DFT results

With mBEEF, we obtain for PdS2 (space group Pnnm) a volume of 17.9 Å³ per atom. As measured, PdS2 (Pbca) has a volume of 18.99 Å³/atom (diffraction).